marcasite-type RuP2 [No. 58] was studied in DFT-r2SCAN, where its volume equals 14.6 Å3/atom. Experiment gives it a volume of 14.42 Å³/atom (diffraction).

molybdenum phosphide (MoP2) [No. 36] (uniaxial strain ε = +0.75% along [100]) was studied in DFT-r2SCAN, where its volume equals 14.8 Å3/atom.

Within AM05, lead bismuth selenide (Pb7Bi4Se13) [No. 12] is found to have a volume of 29.0 Å3/atom. In the lab, Pb7Bi4Se13 (C2/m) shows a volume of 28.43 Å³/atom (100 K, diffraction).

intermetallic Y3Mg50Zr [No. 156] was studied in DFT-r2SCAN, where its volume equals 23.4 Å3/atom.

In5P4As [No. 119] was studied in DFT-PBEsol, where its volume equals 25.9 Å3/atom.

Within vdW-DF-cx, uranium silicide (USi3) [No. 221] is found to have a volume of 16.1 Å3/atom. Measurements on it find a volume of 16.36 Å³/atom (diffraction).

Within SevenNet-0 (machine-learned potential), intermetallic Hf3In2 [No. 166] (pressure: 1 GPa) is found to have a volume of 21.9 Å3/atom.

Within DFT-r2SCAN, aluminum tantalum niobium oxide (Al8TaNb7O32) [No. 3] is found to have a volume of 10.0 Å3/atom.

zirconium nickel phosphide (ZrNiP2) [No. 129] was studied in DFT-r2SCAN, where its volume equals 14.5 Å3/atom.

Cd3Ga3Bi3SeS2 [No. 8] was studied in BEEF-vdW, where its volume equals 31.2 Å3/atom.

Within DFT-r2SCAN, Li2Al2Si4O11(OH)2·H2O [P1] is found to have a volume of 11.2 Å3/atom.

Within r2SCAN+U, Ba2Co2ClF7 [No. 11] is found to have a volume of 15.9 Å3/atom. In experiments on it, the volume is 15.86 Å³/atom (diffraction).

SrNi2Cu3 [Cmcm] was studied in DFT-r2SCAN, where its volume equals 15.7 Å3/atom.

Within r2SCAN+rVV10, Cs2CaPuBr6 [Fm-3m] is found to have a volume of 38.3 Å3/atom.

Mg2(O2)F5 [No. 65] was studied in DFT-r2SCAN, where its volume equals 11.0 Å3/atom.

Zr2BTe [No. 194] was studied in TM, where its volume equals 18.9 Å3/atom.